Simulation summary

Task: estimate the HSE06 hybrid DFT result for K1 O3 Ta1 (space group Pm-3m, cubic).
Answer: calculated band gap 3.50 eV
Experiment gives it a band gap of 3.5 eV (perovskite, approximate).

Task: estimate the DFT (PBEsol) result for K1 Mg2 P3 Zn2 (space group R-3m, rhombohedral).
Answer: mean electron mass 0.43 electron masses

Q: What does DFT-LDA give for Cl1 Sb1 Ta1 (space group P3m1, trigonal) (remark: doubtful: it includes the strain energy of another functional's geometry)?
A: The energy of formation is -0.52 eV per atom.

Task: estimate the r2SCAN+U result for La2FeO5 (space group P21/m).
Answer: density 5.65 g/cm³, energy above competing phases 129 meV/atom and states at Fermi level 0.36 per eV per atom

Task: estimate the r2SCAN+D3(BJ) result for a sheet of 1T-HfS2 (space group P-3m1) (2 layers).
Answer: cleavage energy 0.34 J/m²

Q: What does r2SCAN+rVV10 give for Ir2 Si2 Sr1 (space group I4/mmm, tetragonal)?
A: The share of sunlight that a flat surface absorbs is 51 %, the ratio of the second-greatest to the greatest of the three principal plasma energies is 0.75 and the mean absorption of a small sphere in water from 400 to 700 nm is 17.8 μm² per μm³.

Q: What does r2SCAN, for the best-conducting or the mean polarisation give for Pd1 Pt1 Sr6 (space group R-3, rhombohedral)?
A: The energy of the lowest plasmon for the best-conducting or the mean polarisation is 5.22 eV.

Task: estimate the DFT (PBEsol) result for C2 Ta1 V1 (space group P-6m2, hexagonal) (on the lattice of TaNbC2).
Answer: calculated band gap 0.00 eV

Q: What does DFT (PBEsol) give for Ba1 Ge12 Pd4 (space group Im-3, cubic)?
A: The mean linear thermal expansion at 300 K in the full quasi-harmonic approximation by PBEsol is 11.1 10⁻⁶/K and the share of the other modes' expansion at 300 K that stiffening modes cancel, by PBEsol is 9 %.

Q: What does r2SCAN meta-GGA give for As1 V1 (space group Cmcm, orthorhombic)?
A: The energy of formation is -0.66 eV per atom.

Q: What does r2SCAN meta-GGA give for Mn1 O3 Y1 (space group P63cm, hexagonal)?
A: The calculated least direct gap is 0.99 eV.
When it is measured, the optical gap is 1.28 eV (hexagonal, single crystal, 298 K, absorption edge).

Task: estimate the WC result for the (11-20) surface plane of Al2 P1 Sb1 (space group R3m, rhombohedral) (6.2 Å film).
Answer: work function 5.01 eV

Task: estimate the PET-OMAD-S (machine-learned potential) result for YPtP (space group F-43m).
Answer: lowest optical phonon at the zone centre (negative if imaginary) 122.2 cm⁻¹

Task: estimate the r2SCAN meta-GGA result for Se1 Sn1 (space group R3m, rhombohedral).
Answer: volume 27.9 Å³ per atom
In experiments on Se1 Sn1 (Fm-3m), the volume is 27.27 Å³/atom (diffraction).

Task: estimate the r2SCAN meta-GGA result for Ge1 Pt1 Y1 (space group I41md, tetragonal).
Answer: density 9.46 g/cm³, energy above competing phases 75 meV/atom, cohesive energy 5.72 eV/atom and states at Fermi level 0.49 per eV per atom

Task: estimate the DFT (PBE) result for Pt1 Si2 (space group Pa-3, cubic).
Answer: density 8.09 g/cm³, energy above competing phases 156 meV/atom, cohesive energy 5.17 eV/atom and states at Fermi level 0.55 per eV per atom

Q: What does r2SCAN meta-GGA give for Pt1 Sn1 Sr1 (space group Pnma, orthorhombic)?
A: The net moment is 0.00 μB per atom.

Q: What does HSEsol give for Ag1 Sc1 Te2 (space group R-3m, rhombohedral)?
A: The calculated band gap is 0.94 eV.

Task: estimate the r2SCAN meta-GGA result for H4 Ni1 Sr2 (space group P-3m1, trigonal).
Answer: density 3.97 g/cm³, energy above competing phases 108 meV/atom and cohesive energy 2.97 eV/atom

Q: What does r2SCAN meta-GGA give for Ge1 In1 Rh3 Se2 (space group R-3m, rhombohedral)?
A: The net moment is 0.00 μB per atom.

Q: What does PBEsol, fully quasi-harmonic give for Al2 Yb1 (space group Fd-3m, cubic)?
A: The mean linear thermal expansion at 300 K in the full quasi-harmonic approximation by PBEsol is 15.6 10⁻⁶/K.

Task: estimate the r2SCAN+rVV10 result for Hg1 Th1 (space group Pm-3m, cubic).
Answer: calculated band gap 0.00 eV

Q: What does PET-OMat-S (machine-learned potential) give for Al2 Cu1 Ir1 (space group P4/mmm, tetragonal)?
A: The volume is 13.6 Å³ per atom.

Task: estimate the r2SCAN meta-GGA result for Co2 La2 O5 (space group Ima2, orthorhombic).
Answer: density 6.49 g/cm³, energy above competing phases 53 meV/atom and cohesive energy 6.03 eV/atom

Task: estimate the r2SCAN fit to orders, mean field result for Cs4Fe4O7F2 (space group P321) (transition: Néel).
Answer: mean-field Néel temperature by the fit to orders 1868 K

Task: estimate the HSE06 hybrid DFT result for Au1 Bi2 Rb5 (space group C2/m, monoclinic).
Answer: band gap by HSE06 0.60 eV

Task: estimate the r2SCAN meta-GGA result for Ge4 Pd3 Th2 (space group Cmcm, orthorhombic).
Answer: density 10.14 g/cm³, energy above competing phases 18 meV/atom, cohesive energy 5.20 eV/atom and states at Fermi level 0.43 per eV per atom

Task: estimate the DFT (PBEsol) result for Al1 In2 N3 (space group P-3m1, trigonal).
Answer: volume 11.2 Å³ per atom

Task: estimate the r2SCAN, from the Fermi surface result for Ir1 Li2 Pt1 (space group P-6m2, hexagonal).
Answer: mean plasma frequency 6.93 eV

Task: estimate the GW (G0W0@PBEsol) result for O1 Zn1 (space group F-43m, cubic) (at 5 GPa).
Answer: calculated smallest direct gap 1.918 eV
In experiments on O1 Zn1 (zinc blende, F-43m) at ambient pressure, the band gap is 3.27 eV.

Task: estimate the r2SCAN meta-GGA result for the (110) surface plane of argutite (GeO2) (6.3 Å film).
Answer: calculated band gap 2.62 eV
Experimentally, bulk GeO2 (rutile, P42/mnm) has a band gap of 4.68 eV.

Q: What does GW (G0W0@PBE) give for Tl2NaRhF6 (space group Fm-3m)?
A: The calculated smallest direct gap is 4.480 eV.